Computed values

1. SnBiSbTe₄, 2D sheet: DFT (PBEsol) lowest optical phonon at the zone centre (negative if imaginary) 28.41 cm⁻¹
2. KIBr₂ in P4/mmm, tetragonal: r2SCAN+rVV10 with independent particles and HSE06's gap, at long wavelengths long-wave birefringence by independent particles 1.243, long-wave refractive index by independent particles 2.12
3. orthorhombic SrCuO₂: r2SCAN+rVV10 density 5.41 g/cm³, energy above competing phases -4 meV/atom, cohesive energy 4.93 eV/atom [lab value: density 5.32 g/cm³ (single crystal, X-ray density)]
4. AgCu₂Al in P6̄m2, hexagonal, with the lattice vectors of AgCu₂Sn: DFT (PBEsol) resistivity times mean free path, ρλ (along c) 10.15 10⁻¹⁶ Ω m²
5. CoNi3Si2 in P-3m1, double counting: fixed, kelvin: 600: PBEsol+DMFT at 600 K with a fixed double counting, paramagnetic paramagnet's gap by DMFT 0.0 eV, mass enhancement by DMFT 1.4, electronic heat capacity coefficient γ by DMFT, per formula unit 9.3 mJ/(mol K²), paramagnet's largest lasting local moment along one axis by DMFT 0.2 μB, largest instantaneous local moment along one axis by DMFT 1.40 μB
6. ScB₂C₂ in Pbcn, orthorhombic: DFT (r2SCAN) density 3.05 g/cm³, energy above competing phases 90 meV/atom, cohesive energy 6.78 eV/atom, states at Fermi level 0.26 per eV per atom [lab value: ScB2C2 (Pbam): density 3.35 g/cm³ (from unit cell)]
7. Au₄Cu₂Pd₃Sn₃ in P3m1, trigonal: MACE-MPA-0 (machine-learned potential) lowest optical phonon at the zone centre (negative if imaginary) 26.37 cm⁻¹
8. silver indium ditelluride in I4̄2d, tetragonal: DFT (PBEsol) volume 33.0 Å³ per atom [lab value: volume 33.02 Å³/atom (diffraction)]
9. chromium(III) vanadate in I4₁md, tetragonal, transition: Curie: r2SCAN+U disordered spins mean-field Curie temperature from disordered spins 110 K
10. diiron trioxide in Ima2, orthorhombic: r2SCAN+U computed band gap 1.26 eV [lab value: Fe2O3 (hematite, R-3c): band gap 2.2 eV]
11. In₂AlN₃ in Imm2, orthorhombic, with the lattice vectors of Ga₂AlN₃: DFT (LDA) mean electron effective mass 0.21 electron masses
12. (110)-oriented YPdGe surface in F4̄3m, cubic, film thickness 6.8 Å: DFT (r2SCAN) density of states within about 0.2 eV of the Fermi level 0.630 states/eV per atom
13. zinc-blende beryllium monosulfide: hybrid DFT (HSE06) net magnetic moment 0.00 μB per atom
14. SrCaP2O7 in C2: DFT (r2SCAN) volume 13.8 Å³ per atom
15. RbCrSnSe₄ in Pm, monoclinic: r2SCAN+rVV10 net magnetic moment 0.00 μB per atom
16. ordered In₀.₅Sc₀.₅N in P3m1, trigonal: MS2 computed smallest direct gap 1.474 eV